Simulation summary

Compound, Space group, System, Method, Remark, Result, lab value
ScAl3, "Pm-3m, no. 221", lattice parameters set to RhAl3 values, DFT-PBEsol, -, phonon-limited resistivity at 300 K 3.5 μΩ cm, -
RbScSe2, "C2/c, no. 15", -, DFT-HSE06, -, computed band gap 3.16 eV, -
rutile SnO2, "P42/mnm, no. 136", -, DFT-PBEsol, -, volume 12.2 Å³/atom, volume = 11.92 Å³/atom (diffraction)
Ba3LaP3, R3c, -, r2SCAN+rVV10, -, energy of formation -1.44 eV/atom, -
BaY2O4, "Pnma, no. 62", temperature: 300, DFT-r2SCAN, -, lattice thermal conductivity in its best direction at 300 K by the Boltzmann equation in r2SCAN 8.63 W/(m K); mean lattice thermal conductivity with one isotope of each element at 300 K by the Boltzmann equation in r2SCAN 5.30 W/(m K); share of the heat-carrying phonons' scattering that is by four-phonon collisions at 300 K by the Boltzmann equation in r2SCAN 5 %; free path beyond which half of the heat is carried at 300 K by the Boltzmann equation in r2SCAN 30.6 nm, -
Ag3AsI6, "R3, no. 146", -, DFT-r2SCAN, -, density 4.97 g/cm³; energy above competing phases 29 meV/atom; cohesive energy 2.14 eV/atom, -
CsRbCoH5, "P21/m, no. 11", -, DFT-HSE06, -, computed least direct gap 3.28 eV, -
CaPd2Si2, "I4/mmm, no. 139", -, PET-OMAD-S (machine-learned potential), without LO-TO splitting, top optical phonon 384 cm-1, -
TaNbC, "P3m1, no. 156", -, DFT-PBEsol, -, lowest optical phonon at the zone centre (negative if imaginary) 149.9 cm⁻¹; resistivity from phonons at 300 K (in the basal plane) 22.55 μΩ cm; resistivity from phonons at 300 K (along c) 18.68 μΩ cm; electron-phonon coupling constant λ 0.175; electrons' mean free path at 300 K 14.81 nm, -
SrP, "P-62m, no. 189", -, DFT-PBE, -, energy of formation -1.08 eV/atom, -
alpha-Pt2Si, -, +1% isotropic strain within the (001) plane, DFT-PBEsol, -, volume 15.4 Å³/atom, unstrained Pt2Si (I4/mmm): volume = 15.49 Å³/atom (diffraction)
Cr(OH)2F·H2O, P21, -, r2SCAN+U+rVV10, -, energy of formation -1.60 eV/atom, -
Bi2SeS2, "P-3m1, no. 164", -, r2SCAN+rVV10, -, computed least direct gap 1.17 eV, -
LiSrIn, "Pnma, no. 62", -, DFT-PBE, -, net moment 0.00 μB/atom, -
Mn2OCl2, "Fddd, no. 70", -, r2SCAN+U, -, density 3.57 g/cm³, -
SrPdF4, "I4/mcm, no. 140", -, r2SCAN+rVV10, -, density 5.03 g/cm³; energy above competing phases -3 meV/atom; cohesive energy 4.51 eV/atom, "density = 5 g/cm³ (KBrF4 type, X-ray)"
C54 TiSi2, -, -0.75% [010] uniaxial strain, DFT-r2SCAN, -, "density of states within about 0.2 eV of the Fermi level 0.337 states/eV per atom; Drude plasma energy (mean over directions) 5.391 eV; resistivity times mean free path, ρλ (mean over directions) 12.01 10⁻¹⁶ Ω m²", unstrained TiSi2 (Fddd): plasma energy = 4.2 eV (optical)
Ge2OCl2, "C2/m, no. 12", -, r2SCAN+rVV10, -, computed least direct gap 3.41 eV, -
Ca2Mn4As3P, "C2/m, no. 12", -, "r2SCAN+rVV10, averaged at 300 K", -, mean hole mass 0.47 mₑ, -
YGaF6, "P-31c, no. 163", -, DFT-PBE, -, energy of formation -3.35 eV/atom, -
6 nm of TiN with Σ5(210) boundaries lined with C, -, -, PBE with saddles, -, log10 of the lifetime in hours -0.35; solution energy of copper 0.375 eV; migration barrier of copper 0.856 eV; boundary energy 1.89 J/m², -
Na3VO4, "P-43m, no. 215", -, DFT-r2SCAN, -, volume 14.7 Å³/atom, -
orthorhombic perovskite CaHfS3, -, -, DFT-HSE06, -, computed band gap 2.34 eV, -
ScAgSe2, "P-3m1, no. 164", -0.75% isotropic strain within the (0001) plane, GLLB-SC, -, computed band gap 1.40 eV, -